DFT results

Crystal; Symmetry; Method; Remark; Volume [Å³ per atom]; lab value
CCo₂SiW₃; Fd3̄m, #227; DFT (r2SCAN); -; 11.9; -
Cu₂SnY; Fm3̄m, #225; PET-OMAD-S (machine-learned potential); -; 17.5; -
AgAu₅Ga₈Sr₂; I4mm, #107; DFT (PBEsol); -; 20.3; -
Cu3Sn4; C2/m; DFT (PBEsol); -; 19.7; -
Nb2GaC; R3m; DFT (PBEsol); -; 14.1; -
Hf₂Si₂TaW; P4̄m2, #115; AM05; -; 16.8; -
actinium chloride (AcCl₃); P6₃/m, #176; r2SCAN+rVV10; -; 28.6; volume = 28.74 Å³/atom (diffraction)
Ag₂Cl₆Ir; R3̄, #148; HSE06+D3(BJ); -; 21.8; -
F₆FrHgNa; P312, #149; DFT (r2SCAN); -; 21.7; -
D022-GaMn₃; I4/mmm, #139; MACE-MPA-0 (machine-learned potential); "not the ground state; doubtful: it relaxed to a cell whose proportions differ from the given one's by over 8%"; 12.6; -
C15 Cr₂Zr; -; optPBE-vdW; -; 15.2; volume = 15.65 Å³/atom (diffraction)
ErRuIr; Imma; DFT (r2SCAN); -; 17.4; -